SiSe2 (Ibam) was studied in PBE+D3(BJ) (remark: without LO-TO splitting), where its highest zone-center phonon frequency equals 493 cm⁻¹. Experiment gives it a highest zone-centre phonon of 515 cm⁻¹ (bulk chain structure of edge-sharing tetrahedra, Raman).

B1 Ga1 P1 Sb1 (P3m1) was studied in DFT-PBEsol (remark: without LO-TO splitting), where its highest zone-center phonon frequency equals 669 cm⁻¹.

GeSi5 (P3m1) was studied in DFT (r2SCAN) (remark: without LO-TO splitting), where its highest zone-center phonon frequency equals 507 cm⁻¹.

rhombohedral CsPbF3 was studied in hybrid DFT (HSE06) (remark: without LO-TO splitting), where its highest zone-center phonon frequency equals 401 cm⁻¹.

Al1 Ba1 H1 Si1 (P3m1) was studied in DFT-PBEsol (remark: without LO-TO splitting), where its highest zone-center phonon frequency equals 1235 cm⁻¹.

Within DFT-PBEsol, Ga2AlNAs2 (I-4m2) (+2% biaxial strain in the (001) plane) (remark: without LO-TO splitting) is found to have a highest zone-center phonon frequency of 436 cm⁻¹.

Within PW91, layered LiRhO2 (R-3m) (+1.6% uniaxial strain along [11-20]) (remark: without LO-TO splitting) is found to have a highest zone-center phonon frequency of 485 cm⁻¹.

Within DFT (r2SCAN), Ac2 F2 Ge1 (P-3m1) (remark: without LO-TO splitting) is found to have a highest zone-center phonon frequency of 246 cm⁻¹.

Within PET-OMAD-S (machine-learned potential), B2 N1 P1 (P3m1) (remark: without LO-TO splitting) is found to have a highest zone-center phonon frequency of 971 cm⁻¹.

Within r²SCAN+rVV10, Te-I (+3.6% uniaxial strain along [0001]) (remark: without LO-TO splitting) is found to have a highest zone-center phonon frequency of 131 cm⁻¹. In the lab, unstrained Te (P3221) shows a highest zone-centre phonon of 141 cm⁻¹ (Raman at room temperature).

Within DFT-PBEsol, Be2 Mg1 N2 (P-3m1) (at 4.5 GPa) (remark: without LO-TO splitting) is found to have a highest zone-center phonon frequency of 810 cm⁻¹.

Within DFT-PBEsol, B3N2As (I-4m2) (-2% uniaxial strain along [100]) (remark: without LO-TO splitting) is found to have a highest zone-center phonon frequency of 1004 cm⁻¹.

Within PET-OMAD-S (machine-learned potential), Mo1 Nb1 (P21/m) (remark: without LO-TO splitting) is found to have a highest zone-center phonon frequency of 240 cm⁻¹.

Within MACE-MPA-0 (machine-learned potential), Cr3Si-type V3Pt (remark: without LO-TO splitting) is found to have a highest zone-center phonon frequency of 231 cm⁻¹.

Within DFT (r2SCAN), β-Sn (I41/amd) (remark: without LO-TO splitting) is found to have a highest zone-center phonon frequency of 126 cm⁻¹. Experiment gives it a highest zone-centre phonon of 132.5 cm⁻¹ (β-Sn, Γ5 mode, neutron scattering).

Within DFT-PBEsol, Cd1 Na1 Si1 (P4/nmm) (remark: without LO-TO splitting) is found to have a highest zone-center phonon frequency of 249 cm⁻¹.

Ca3Sb2 (P-3m1) was studied in DFT-PBEsol (remark: without LO-TO splitting), where its highest zone-center phonon frequency equals 188 cm⁻¹.

Within DFT (LDA), Ru1 Ta2 W1 (P4/mmm) (remark: without LO-TO splitting) is found to have a highest zone-center phonon frequency of 214 cm⁻¹.

Within DFT-PBEsol, cubic GaSb (-0.75% biaxial strain in the (110) plane) (remark: without LO-TO splitting) is found to have a highest zone-center phonon frequency of 219 cm⁻¹. In experiments on GaSb (F-43m), the highest zone-centre phonon is 226 cm⁻¹ (by Raman scattering, on a bulk sample).

Cu2 Na1 Nb1 S4 (P-42m) was studied in r²SCAN+rVV10 (remark: without LO-TO splitting), where its highest zone-center phonon frequency equals 450 cm⁻¹.

Within r²SCAN+rVV10, Tl2SrCl4 (I4/mmm) (remark: without LO-TO splitting) is found to have a highest zone-center phonon frequency of 198 cm⁻¹.

Within PET-OMAD-S (machine-learned potential), Sb1 V3 (Pm-3n) (on the lattice of Nb3Sb) (remark: without LO-TO splitting) is found to have a highest zone-center phonon frequency of 173 cm⁻¹.

N2 Ta1 Zr1 (P-6m2) was studied in DFT-PBEsol (remark: without LO-TO splitting), where its highest zone-center phonon frequency equals 663 cm⁻¹.

Within PET-OMAD-S (machine-learned potential), WMo2 (I4/mmm) (remark: without LO-TO splitting) is found to have a highest zone-center phonon frequency of 260 cm⁻¹.